Computed values

When Al4La2O9 in #55 is calculated with r²SCAN+U ΔSCF, scaled to measurement, the estimated energy of the first Ce³⁺ 4f–5d absorption band is 2.62 eV.

We ran DFT-PBEsol on Sn2O in #164 and found that its near-Fermi-level density of states (DOS, window half-width ≈ 0.2 eV) is 0.446 states/eV per atom and its avg. Fermi velocity vF is 8.973 10⁵ m/s.

We ran DFT-PBEsol on CoLaGe2Si in #107 and found that its volume per atom is 17.5 A^3/atom.

When Co3Si2 in #166 is calculated with hybrid DFT (HSE06) (remark: doubtful), the formation energy is -0.23 eV per atom.

When Sn3ZrO8 in #47 is calculated with evGW@r²SCAN, the theoretical min. direct gap is 3.954 eV.

When AgTiF6 in #2 ((001)-plane biaxial strain: +0.5%) is calculated with DFT-PBEsol, the lowest q = 0 optical phonon frequency ν_opt (minus sign if imaginary) is 69.63 cm⁻¹.

Measurements on CaV2O10P2 (Fdd2) find an ordered moment of 0.9 μB (powder, for V, 1.8 K, saturation magnetization per V). When CaV2O10P2 in #43 is calculated with hybrid DFT (HSE06), the max. abs. magnetic moment per V atom (within atomic spheres) is 0.74 μ_B and the max. abs. magnetic moment per O atom (within atomic spheres) is 0.12 μ_B.

When AlCoRu in #63 is calculated with r²SCAN+rVV10, the formation energy is -0.24 eV per atom.